| Compound | Space group | Functional | Result | experiment |
|---|---|---|---|---|
| Ca(PF6)2 | P-4m2 | the RPA on formation and cohesion (on r²SCAN's orbitals) | RPA atomization energy per atom 4.08 eV per atom; compound formation energy from RPA total energies -2.96 eV per atom | - |
| β-Li3BN2 | - | the RPA on formation and cohesion (on r²SCAN's orbitals) | RPA atomization energy per atom 4.16 eV per atom; compound formation energy from RPA total energies -0.92 eV per atom | Li3BN2 (P42/mnm): formation enthalpy = -534 kJ/mol |
| trigonal Cu8HfMg3 | P3m1 | the RPA on formation and cohesion (on r²SCAN's orbitals) | RPA atomization energy per atom 3.17 eV per atom; compound formation energy from RPA total energies -0.13 eV per atom | - |
| cubic Ir7Mo | Fm-3m | the RPA on formation and cohesion (on r²SCAN's orbitals) | RPA atomization energy per atom 7.29 eV per atom; compound formation energy from RPA total energies -0.154 eV per atom | - |
| orthorhombic ZnFe3 | Cmmm | the RPA on formation and cohesion (on r²SCAN's orbitals) | RPA atomization energy per atom 3.47 eV per atom; compound formation energy from RPA total energies -0.03 eV per atom | - |
| triclinic C2H9P2O6N | P-1 | the RPA on formation and cohesion (on r²SCAN's orbitals) | RPA atomization energy per atom 4.07 eV per atom; compound formation energy from RPA total energies -1.00 eV per atom | - |
| Ir9In5B4 | P-62m | the RPA on formation and cohesion (on r²SCAN's orbitals) | RPA atomization energy per atom 5.78 eV per atom | - |
| chalcopyrite LiInSe2 | I-42d | the RPA on formation and cohesion (on r²SCAN's orbitals) | RPA atomization energy per atom 3.19 eV per atom | - |
| tetragonal AlInLi2Se4 | I-4 | the RPA on formation and cohesion (on r²SCAN's orbitals) | RPA atomization energy per atom 3.43 eV per atom | - |